HSE06 hybrid DFT gives divanadium pentoxide [Pnnm, orthorhombic] a total magnetic moment per atom of 0.0 μB/atom.
r2SCAN meta-GGA gives MgMo2Ir3 [P4/mmm, tetragonal] an intraband plasma frequency of 6.32 eV, an RMS Fermi velocity of 6.15 ×10⁵ m/s, a resistivity–mean free path product (ρλ) of 8.15 ×10⁻¹⁶ Ω m², a smallest principal plasma frequency of 5.42 eV, a maximum plasma frequency of 6.73 eV and a ρλ product along the best axis of 7.41 ×10⁻¹⁶ Ω m².
Boltzmann equation in PET-MAD, on a structure that the potential relaxed and DFT didn't gives Sn2GeTe3 [P3m1] (temperature: 300) a relative weight of the Wigner coherence term in κ_lat at 300 K (BTE with an ML interatomic potential) of 18.39 %, a Γ_4ph/Γ_total of heat-carrying modes (300 K, BTE, ML potential) of 17.6 %, a phonon mean free path at 50% cumulative lattice thermal conductivity at 300 K (BTE, machine-learning potential) of 5.9 nm, a BTE-calculated a-axis lattice thermal conductivity κ_L at T = 300 K using a machine learning potential (MLP) of 1.34 W m⁻¹ K⁻¹, a bb component of the lattice thermal conductivity tensor at 300 K (BTE with MLIP force constants) of 1.34 W m⁻¹ K⁻¹ and a κ_ph ∥ c (300 K, BTE, ML potential) of 0.83 W m⁻¹ K⁻¹.
PBEsol on HSE06 bands gives electrons in monoclinic ZrO2 [P21/c] a high-energy cut-off of the phonon spectrum of 101 meV.
r2SCAN meta-GGA gives Rb2Co3S4 [Ibam] (at 300 K) a 50% quantile of the κ_L-weighted phonon frequency distribution for a 100 nm grain size of 53 cm-1 and a 90% quantile of the κ_L-weighted phonon frequency distribution for a 100 nm grain size of 131 cm-1.
r2SCAN meta-GGA predicts that CaNiZn [Imma, orthorhombic] has a principal EFG component V_zz at the Ca site of -0.43 ×10²¹ V/m², a Ca quadrupolar asymmetry parameter η_Q of 0.17, a Ca quadrupolar coupling constant C_Q (absolute value) of 0.428 MHz, a highest NQR transition frequency for Ca of 0.092 MHz, a principal EFG component V_zz at the Ni site of 2.82 ×10²¹ V/m² and a Ni quadrupolar asymmetry parameter η_Q of 0.76.
r2SCAN meta-GGA predicts that the Ca3Hg (101) surface [Pnma, orthorhombic] has a work function φ of 2.9 eV.
r2SCAN+rVV10 predicts that the Ni2GaGe2 (100) surface [Pmmn, orthorhombic] (8.0 Å film) has a work function φ of 4.7 eV.
r2SCAN meta-GGA predicts that Sc6Ru5Pt [Immm] has a spectral position of the reflectivity minimum of 460 nm and a dip reflectivity R_dip of 38 %.
r2SCAN+rVV10 gives Al2Si2O5(OH)4 [Cc, monoclinic] a K/G of 2.09, a longitudinal acoustic velocity of 5.56 km s⁻¹, a transverse speed of sound of 3.00 km s⁻¹, an average elastic wave velocity v_m of 3.35 km s⁻¹, a Debye temperature (Θ_D) of 472 K and a lower limit of lattice thermal conductivity of 1.4 W m⁻¹ K⁻¹. Experimentally, Al2Si2O5(OH)4 (P1) has a Debye temperature of 500 K (powder, calorimetric, adiabatic calorimetry). Experimentally, Al2Si2O5(OH)4 (kaolinite, P1) has a longitudinal speed of sound of 5.51 km/s and a transverse speed of sound of 2.84 km/s.
r2SCAN with HSE06 band edges gives Sc3Si5 on AlN(0001) (remark: this method failed its lab check) an electron barrier height of 2.62 eV and a hole barrier height of 2.98 eV.
EAM (force field) gives W3Mo4 [Fmm2, orthorhombic] (at 4 GPa) a mean atomic volume of 16 Å³ per atom.
HSE06 hybrid DFT predicts that Rb2U3NpO12 [R-3m, rhombohedral] has a calculated energy band gap of 1.9 eV.
r2SCAN meta-GGA predicts that Sr2MnPbTe4 [P2/m] has an E_form of -1.2 eV per atom.
r2SCAN+rVV10 with HSE06 band edges predicts that Li3As(10-11) deposited on AlInAs2(100) [zincblende (110)] has a VBO (film − the substrate) of 0.03 eV and a CBO (film − the substrate) of -0.28 eV.
PET-OMat-S (machine-learned potential) gives YAlSn [P-6m2, hexagonal] (on the lattice of LaAlSn) a lowest zone-center optical phonon frequency (negative if imaginary) of -60.18 cm-1.
DFT (PBEsol) gives Ga4P3Bi [P-43m, cubic] a mean atomic volume of 23 Å³ per atom.
r2SCAN meta-GGA gives Li2MgNpS4 [P2/m, monoclinic] a principal EFG component V_zz at the Mg site of -0.185 ×10²¹ V/m², a Mg quadrupolar asymmetry parameter η_Q of 0.40, a Mg quadrupolar coupling constant C_Q (absolute value) of 0.889 MHz and a highest NQR transition frequency for Mg of 0.259 MHz.
r2SCAN shifted to the HSE06 gap predicts that BaCu(SO4)2 [P-1, triclinic] has a refractive index n (λ → ∞) of 1.67, an optical permittivity ε_opt of 2.79, a refractive index at 589 nm of 1.69, a Δn(λ → ∞) of 0.073, a double refraction for 589 nm light of 0.083 and an Abbe number (ν_d) of 57.
r2SCAN+rVV10 shifted to the HSE06 gap predicts that CuBrCl [Cmc21] has a refractive index n (λ → ∞) of 2.23, an optical permittivity ε_opt of 4.99, a refractive index at 589 nm of 2.63, a Δn(λ → ∞) of 0.718, a double refraction for 589 nm light of 1.365 and a lowest photon energy with direct absorption coefficient α_dir ≥ 1 μm⁻¹ of 2.45 eV.
r2SCAN meta-GGA gives the ZrMo3B2C2 (001) surface [Amm2, orthorhombic] an E_surf of 2.2 J/m^2.
PET-OMAD-S+D3(BJ) (machine-learned potential) predicts that Zr3Hf2S7Se3 [P3m1, trigonal] has a bulk modulus B_0 of 47 GPa.
EAM (force field) predicts that Pd5Mg [C2/m, monoclinic] has a mean atomic volume of 16 Å³ per atom.
r2SCAN meta-GGA predicts that Al2(Se2O5)(SeO3)2 [Pc] (at 300 K) has a phonon thermal conductivity along the a axis of 3.8 W m⁻¹ K⁻¹, a κ_ph ∥ b of 3.1 W m⁻¹ K⁻¹ and a κ_lat (c axis) of 3.7 W m⁻¹ K⁻¹.